Simulation summary

1. tetragonal ZrCrSi [P4/nmm, tetragonal], spin-unpolarized: DFT-PBE average volume per atom 15.7 Å^3/atom
2. orthorhombic BaCaGd₂O₅ [Cmcm, orthorhombic]: DFT-PBE average volume per atom 16.2 Å^3/atom
3. Ag3Zr2F14 [C2/m]: DFT-r2SCAN average volume per atom 15.2 Å^3/atom
4. tetragonal RuO(AsO₄) [P4/n, tetragonal]: DFT-r2SCAN average volume per atom 11.2 Å^3/atom
5. BaRh2P2 [I4/mmm]: vdW-DF-cx average volume per atom 19.5 Å^3/atom
6. monoclinic Cs₃LiVS₅ [C2/m, monoclinic]: DFT-PBE average volume per atom 34.9 Å^3/atom
7. cubic LuIn₃ [Pm-3m, cubic]: PET-OMat-S (machine-learned potential) average volume per atom 24.7 Å^3/atom [lab value: volume 23.59 Å³/atom (diffraction)]
8. tetragonal LiCaFeF₆ [P4₂nm, tetragonal]: DFT-r2SCAN average volume per atom 12.5 Å^3/atom
9. PaO2 [Fm-3m]: DFT-r2SCAN average volume per atom 13.4 Å^3/atom [lab value: volume 13.90 Å³/atom (diffraction)]
10. tetragonal Zn₂SSe [P-4m2, tetragonal], -3% biaxial strain parallel to (001): r²SCAN+rVV10 average volume per atom 20.4 Å^3/atom
11. CuAl3 [Cmmm]: PET-OMAD-S (machine-learned potential) average volume per atom 14.7 Å^3/atom
12. monoclinic Si₃N₂H₃Cl₇ [Cm, monoclinic]: r²SCAN+D4 average volume per atom 23.2 Å^3/atom
13. trigonal zinc silicon nitride [P3m1, trigonal], +1% biaxial strain parallel to (0001): PBE+D3(BJ) average volume per atom 10.7 Å^3/atom
14. trigonal PtCuAl₃ [P3m1, trigonal]: EAM (force field) (remark: doubtful: it relaxed to a cell whose proportions differ from the given one's by over 8%) average volume per atom 15.8 Å^3/atom
15. orthorhombic tin(II) oxide [Pbca, orthorhombic]: DFT-HSE06 average volume per atom 21.2 Å^3/atom [lab value: SnO (P4/nmm): volume 18.13 Å³/atom (296 K, diffraction)]
16. tetragonal NaVN₂ [I-42d, tetragonal]: DFT-r2SCAN average volume per atom 13.4 Å^3/atom
17. trigonal HfMoSi [P3m1, trigonal]: DFT-r2SCAN average volume per atom 17.7 Å^3/atom
18. cubic CeNi₄Hg [F-43m, cubic]: DFT-PBE average volume per atom 14.9 Å^3/atom
19. alpha-titanium [P6₃/mmc, hexagonal]: DFT-PBE average volume per atom 17.3 Å^3/atom [lab value: volume 17.66 Å³/atom (diffraction)]
20. cubic KTlSe [F-43m, cubic]: DFT-HSE06 average volume per atom 49.3 Å^3/atom
21. cubic WV₂ [Fd-3m, cubic]: DFT-PBE average volume per atom 14.2 Å^3/atom
22. monoclinic tungsten(V) fluoride [C2/c, monoclinic]: r²SCAN+U+rVV10 average volume per atom 13.1 Å^3/atom
23. rhombohedral K₂Sn₂O₃: DFT-r2SCAN average volume per atom 21.3 Å^3/atom [lab value: volume 21.28 Å³/atom (diffraction)]
24. Y5Hf2C2N5 [R-3m], no spin: DFT-r2SCAN average volume per atom 14.1 Å^3/atom